Simulation summary

- Heusler Ni2HfAl (space group Fm-3m): r2SCAN meta-GGA formation energy relative to the convex hull 17 meV/atom, energy of cohesion 5.45 eV per atom, DOS at E_F 0.67 per eV per atom, bare linear specific-heat coefficient γ_b 6.32 mJ/(mol K²), density 9.72 g cm⁻³, SOC-corrected formation energy -0.639 eV per atom; vs observed: Sommerfeld coefficient = 10.848 mJ/(mol K²) (Heusler), formation enthalpy = -232.8 kJ/mol, or -0.6032 eV/atom (high-temperature direct synthesis calorimetry)
- orthorhombic BaSrCuSi₃ (space group Fmmm): r2SCAN meta-GGA formation energy relative to the convex hull 4 meV/atom, energy of cohesion 4.14 eV per atom, DOS at E_F 0.15 per eV per atom, bare linear specific-heat coefficient γ_b 2.16 mJ/(mol K²), density 4.30 g cm⁻³
- Ni2RhSe4 (space group P-1): r2SCAN meta-GGA formation energy relative to the convex hull 28 meV/atom, energy of cohesion 3.95 eV per atom, DOS at E_F 0.47 per eV per atom, bare linear specific-heat coefficient γ_b 7.77 mJ/(mol K²), density 7.22 g cm⁻³
- monoclinic PdAu₂Bi₄ (space group C2/m): r2SCAN+rVV10 formation energy relative to the convex hull 14 meV/atom, energy of cohesion 3.27 eV per atom, DOS at E_F 0.51 per eV per atom, bare linear specific-heat coefficient γ_b 8.40 mJ/(mol K²), density 12.35 g cm⁻³, SOC-corrected formation energy -0.058 eV per atom
- cubic DyAl₂ (space group Fd-3m): r2SCAN meta-GGA formation energy relative to the convex hull 0.0 meV/atom, DOS at E_F 0.69 per eV per atom, bare linear specific-heat coefficient γ_b 4.89 mJ/(mol K²), density 5.99 g cm⁻³; vs observed: density = 5.965 g/cm³ (X-ray density)
- Sc2Mg3Zn3 (space group R3m): r2SCAN meta-GGA formation energy relative to the convex hull 23 meV/atom, energy of cohesion 2.44 eV per atom, DOS at E_F 0.37 per eV per atom, bare linear specific-heat coefficient γ_b 6.88 mJ/(mol K²), density 4.02 g cm⁻³
- Ba3Au4 (space group Cmcm): r2SCAN meta-GGA formation energy relative to the convex hull 40 meV/atom, energy of cohesion 3.59 eV per atom, DOS at E_F 0.62 per eV per atom, bare linear specific-heat coefficient γ_b 10.15 mJ/(mol K²), density 9.27 g cm⁻³, SOC-corrected formation energy -0.743 eV per atom
- monoclinic IrAgZn₄ (space group C2/m): r2SCAN meta-GGA formation energy relative to the convex hull 83 meV/atom, energy of cohesion 2.77 eV per atom, DOS at E_F 0.29 per eV per atom, bare linear specific-heat coefficient γ_b 4.08 mJ/(mol K²), density 10.82 g cm⁻³, SOC-corrected formation energy -0.120 eV per atom
- tetragonal PdAuBi₄ (space group I4/mcm): r2SCAN+rVV10 formation energy relative to the convex hull 82 meV/atom, energy of cohesion 3.11 eV per atom, DOS at E_F 0.44 per eV per atom, bare linear specific-heat coefficient γ_b 6.24 mJ/(mol K²), density 12.4 g cm⁻³, SOC-corrected formation energy 0.009 eV per atom
- trigonal CaTiRuO₆ (space group P-3): r2SCAN meta-GGA formation energy relative to the convex hull 75 meV/atom, energy of cohesion 5.62 eV per atom, DOS at E_F 0.46 per eV per atom, bare linear specific-heat coefficient γ_b 9.81 mJ/(mol K²), density 4.21 g cm⁻³
- tetragonal Au₂In₃Ga (space group P-4m2): r2SCAN meta-GGA formation energy relative to the convex hull 23 meV/atom, energy of cohesion 3.08 eV per atom, DOS at E_F 0.30 per eV per atom, bare linear specific-heat coefficient γ_b 4.26 mJ/(mol K²), density 9.90 g cm⁻³, SOC-corrected formation energy -0.287 eV per atom
- trigonal BiPd₂Te₃ (space group P-3m1): r2SCAN+rVV10 formation energy relative to the convex hull 22 meV/atom, energy of cohesion 3.49 eV per atom, DOS at E_F 0.51 per eV per atom, bare linear specific-heat coefficient γ_b 7.20 mJ/(mol K²), density 8.87 g cm⁻³, SOC-corrected formation energy -0.324 eV per atom
- hexagonal YbHgPb (space group P6₃/mmc): r2SCAN meta-GGA formation energy relative to the convex hull 111 meV/atom, energy of cohesion 2.17 eV per atom, DOS at E_F 0.74 per eV per atom, bare linear specific-heat coefficient γ_b 5.25 mJ/(mol K²), density 11.97 g cm⁻³, SOC-corrected formation energy -0.429 eV per atom
- monoclinic LaMnC₂ (space group Cc): r2SCAN meta-GGA formation energy relative to the convex hull 13 meV/atom, energy of cohesion 5.88 eV per atom, DOS at E_F 0.34 per eV per atom, bare linear specific-heat coefficient γ_b 3.20 mJ/(mol K²), density 6.24 g cm⁻³
- tetragonal Zr₃Pd₂Zn (space group P4mm): r2SCAN meta-GGA formation energy relative to the convex hull 56 meV/atom, energy of cohesion 4.96 eV per atom, DOS at E_F 0.60 per eV per atom, bare linear specific-heat coefficient γ_b 8.46 mJ/(mol K²), density 8.25 g cm⁻³
- BaCa3Pd (space group Pm-3m): r2SCAN meta-GGA formation energy relative to the convex hull 21 meV/atom, energy of cohesion 2.79 eV per atom, DOS at E_F 0.75 per eV per atom, bare linear specific-heat coefficient γ_b 8.85 mJ/(mol K²), density 3.09 g cm⁻³
- tetragonal NiPdPtSn (space group P4/nmm): r2SCAN meta-GGA formation energy relative to the convex hull 89 meV/atom, energy of cohesion 4.73 eV per atom, DOS at E_F 0.47 per eV per atom, bare linear specific-heat coefficient γ_b 4.40 mJ/(mol K²), density 13.21 g cm⁻³, SOC-corrected formation energy -0.292 eV per atom
- monoclinic CaMn₃P₂ (space group C2/m): r2SCAN meta-GGA formation energy relative to the convex hull 134 meV/atom, energy of cohesion 3.78 eV per atom, DOS at E_F 0.28 per eV per atom, bare linear specific-heat coefficient γ_b 4.02 mJ/(mol K²), density 4.19 g cm⁻³
- monoclinic Y₆SbAs₂Se₃ (space group C2/m): r2SCAN+rVV10 formation energy relative to the convex hull 16 meV/atom, energy of cohesion 5.49 eV per atom, DOS at E_F 0.34 per eV per atom, bare linear specific-heat coefficient γ_b 9.5 mJ/(mol K²), density 5.78 g cm⁻³, SOC-corrected formation energy -1.903 eV per atom
- orthorhombic Ca₃MgAu₆Ge₄ (space group Imm2): r2SCAN meta-GGA formation energy relative to the convex hull 25 meV/atom, energy of cohesion 3.74 eV per atom, DOS at E_F 0.22 per eV per atom, bare linear specific-heat coefficient γ_b 7.3 mJ/(mol K²), density 9.59 g cm⁻³, SOC-corrected formation energy -0.612 eV per atom
- tetragonal Ti₄MnRh₃ (space group P4/mmm): r2SCAN meta-GGA formation energy relative to the convex hull 28 meV/atom, energy of cohesion 5.46 eV per atom, DOS at E_F 0.84 per eV per atom, bare linear specific-heat coefficient γ_b 15.84 mJ/(mol K²), density 8.09 g cm⁻³
- beta-MgPd₃: r2SCAN meta-GGA formation energy relative to the convex hull 8 meV/atom, energy of cohesion 3.97 eV per atom, DOS at E_F 0.91 per eV per atom, bare linear specific-heat coefficient γ_b 8.60 mJ/(mol K²), density 9.39 g cm⁻³
- hexagonal Cr₃AlC₂ (space group P6₃/mmc): r2SCAN meta-GGA formation energy relative to the convex hull 34 meV/atom, energy of cohesion 4.94 eV per atom, DOS at E_F 0.59 per eV per atom, bare linear specific-heat coefficient γ_b 8.34 mJ/(mol K²), density 5.26 g cm⁻³
- monoclinic Hf₂ZnAs (space group P2₁/m): r2SCAN meta-GGA formation energy relative to the convex hull 62 meV/atom, energy of cohesion 4.95 eV per atom, DOS at E_F 0.43 per eV per atom, bare linear specific-heat coefficient γ_b 4.08 mJ/(mol K²), density 11.57 g cm⁻³, SOC-corrected formation energy -0.684 eV per atom